Crystal; Space group; System; measured; Functional; Remark; Result
AgGaGe2O6; C2/c, No. 15; -; -; r2SCAN; -; "number of 4d electrons per silver atom in filled states 9.9; barycentre of the filled part of the Ag 4d band referenced to the valence band edge Ev -1.53 eV; number of 4s electrons per gallium atom in filled states 0.5; barycentre of the filled part of the Ga 4s band referenced to the valence band edge Ev -7.40 eV; number of 4p electrons per gallium atom in filled states 0.8; barycentre of the filled part of the Ga 4p band referenced to the valence band edge Ev -4.92 eV"
Immm Sr2PdO3(101) on I41/amd ZrSiO4(100); -; -; -; r2SCAN+rVV10 with HSE06 band edges; -; "valence band offset ΔEv (positive if lower in ZrSiO4) 2.87 eV; conduction band offset ΔEc (positive if lower in ZrSiO4) -1.59 eV"
InAl3P4; P-43m, No. 215; electrons as charge carriers; -; r2SCAN + spin-orbit coupling; -; "thermopower at 600 K for a doping level of 1e+18 cm⁻³ -602 uV/K; thermopower at 600 K for a doping level of 1e+19 cm⁻³ -405 uV/K; thermopower at 600 K for a doping level of 1e+20 cm⁻³ -215 uV/K; thermopower at 600 K for a doping level of 1e+21 cm⁻³ -75 uV/K"
GaV2O5; C2/c; -; -; r2SCAN+U; -; "⟨q_Bader⟩(Ga) 2.00 e; ⟨q_Bader⟩(V) 2.10 e; ⟨q_Bader⟩(O) -1.24 e"
Zr20Sn13; P2/m, No. 10; -; -; r2SCAN; -; "number of 4d electrons per zirconium atom in filled states 3.1; occupied Zr 4d band centre relative to EF -1.63 eV; number of 5s electrons per tin atom in filled states 1.3; occupied Sn 5s band centre relative to EF -7.85 eV; number of 5p electrons per tin atom in filled states 3.0; occupied Sn 5p band centre relative to EF -2.63 eV"
orthorhombic MgSiN2; Pna21; Y substituting for Mg, 1 in 8; -; LDA; doubtful: the moment doesn't fit the electron count, so bands are partly filled on this k-mesh; "cell spin magnetic moment 0.776 μ_B; highest spin magnetic moment among all atomic sites 0.318 μ_B"
Ba2GeNAs; P21/m, No. 11; (010)-oriented surface, thickness t = 10.4 Å; -; HSE12; -; computed energy gap 0.9 eV
Fm-3m LaS(100) on P4/nmm AgLaOS(102); -; -; -; r2SCAN+rVV10 with HSE06 band edges; this method failed a lab check: a barrier's change between two metals on one substrate; "Schottky barrier height for electrons -0.0563 eV; Schottky barrier height for holes 2.45 eV"
InF3; R-3c, No. 167; -; volume = 15.19 Å³/atom (diffraction); MACE-MPA-0 (a learned potential that was trained on PBE), at its own relaxed structure and not DFT's; -; cell volume per atom 16 Å^3/atom
ZnNiF5; C2/c, No. 15; -; -; r2SCAN+U; -; CBM effective mass 2.30 m_e
CaBiMnO5; P21/c, No. 14; -; -; r2SCAN+U; -; computed energy gap 1.6 eV
CsBa2Au3; Cmcm, No. 63; -; -; r2SCAN; -; "density ρ 7.73 g/cm^3; ΔE vs. competing phases 23 meV per atom; E_coh per atom 3.14 eV per atom; density of states at the Fermi level 0.56 per eV per atom"